At the r²SCAN+U level, Ba3Mn2O8 (R-3m) shows a formation energy from the elements of -2.5 eV per atom.
At the DFT-r2SCAN level, Ca₃Sb₂ (tricalcium diantimonide) (Pnma) shows a density of 3.74 g/cm³, an energy relative to the most stable decomposition products of -1 meV atom⁻¹ and a cohesive energy of 3.49 eV per atom.
According to DFT-r2SCAN, GdAu (Pm-3m) has a shear modulus G of 32 GPa and an E-modulus of 85 GPa.
According to DFT-r2SCAN, elpasolite Rb2KGaF6 (Fm-3m) has a volume of 17 Å^3/atom.
According to DFT-PBEsol, rock-salt barium monoselenide (4 GPa) (remark: without LO-TO splitting) has a top zone-centre optical mode of 128 cm-1. Experimentally, BaSe (Fm-3m) at ambient pressure has a highest zone-centre phonon of 100 cm⁻¹ (infrared reflection TO mode).
According to DFT-PBE, TiTa₃O₆ (R3̄) has a density of 8.60 g/cm³, an energy relative to the most stable decomposition products of -39 meV atom⁻¹ and a cohesive energy of 7.39 eV per atom.
At the r²SCAN, of the electrons alone, at long wavelengths level, TiO(SO₄) (titanium oxide sulfate) (Cc) shows a refr. index of 1.888 and a Δn of 0.205.
At the PBE0 level, NaZnNb₃O₉ (Cc) shows a theoretical energy gap of 4.0 eV.